Computed values

Ge1 Mg1 P2 (space group P-4m2), temperature: 600 K by r2SCAN => phonon thermal conductivity 14 W m-1 K-1, lattice thermal conductivity κ<sub>l</sub> in the absence of isotopic disorder 14 W m-1 K-1, lattice thermal conductivity κ<sub>L</sub> for 100 nm grains 8.4 W m-1 K-1, lattice heat diffusivity 7.5 mm²/s, constant-volume heat capacity 1.82 MJ/(m³ K), heat-capacity-weighted phonon–phonon linewidth in per cent of frequency 1.6
Co1 Mn4 Ni4 Pt1 (space group P4/m), (001) plane strained biaxially by +3% by HSE06 (remark: not the ground state) => total magnetic moment per atom 2.1 μ_B/atom
K2 Ni1 O10 P2 W1 (space group P4<sub>1</sub>2<sub>1</sub>2) by r2SCAN+U => magnetization 0.10 T
SrCaYBiO6 (space group P-1), (010) surface, ending in O over O and Ca, from the bulk band edges by r2SCAN => surface electron affinity (EA) 3.8 eV
NaSm3SiS7 (space group P63) by r2SCAN => per-atom electron population of the occupied Sm(5d) states 1.8, per-atom electron population of the occupied Si(3p) states 2.2, per-atom electron population of the occupied S(3p) states 4.8, mean energy of the filled sulfur 3p states measured from the valence band edge -2.03 eV
PdCoO<sub>2</sub> delafossite by PET-OMAD-S (machine-learned potential) (remark: without LO-TO splitting) => highest phonon wavenumber at q = 0 (without LO–TO splitting) 690 cm-1 [measured: highest zone-centre phonon 730 cm⁻¹ (delafossite, single crystal)]
Al1 V1 Zr1 (space group P4mm) by r2SCAN => average QTAIM charge of Zr 0.75 e, average QTAIM charge of V -0.06 e, average QTAIM charge of Al -0.69 e
CoTi2S4 (space group C2/m) by HSE06 => hole effective mass along the heaviest direction 1.7 m₀, hole DOS effective mass 0.92 m₀, valence-band effective DOS at room temperature 2.2e+19 cm⁻³
F4 Sn1 (space group I4<sub>1</sub>/a), temperature: 300 K by r2SCAN => a-axis phonon thermal conductivity κ<sub>ph</sub> 3.8 W m-1 K-1, lattice thermal conductivity along [010] 3.8 W m-1 K-1, κ<sub>L</sub>,c 5.2 W m-1 K-1
Cr2PdTe6 (space group P-31m), +0.5% uniaxial strain along [11-20] by HSE06 => calculated electronic band gap 0.0 eV
Ca3SiO (space group Imma), -3.6% uniaxial strain along [010] by r2SCAN+D4 => V/N 20 Å³ per atom [measured: unstrained Ca3SiO (Pnma): volume 20.98 Å³/atom (diffraction)]
BaCr<sub>0.5</sub>Co<sub>0.5</sub>P<sub>2</sub>O<sub>7</sub> (space group P-1), randomly substituted solid solution by r2SCAN+U => crystallographic density D<sub>x</sub> 4.20 g/cc, (V − V<sub>Vegard</sub>)/V<sub>Vegard</sub> 0.2 %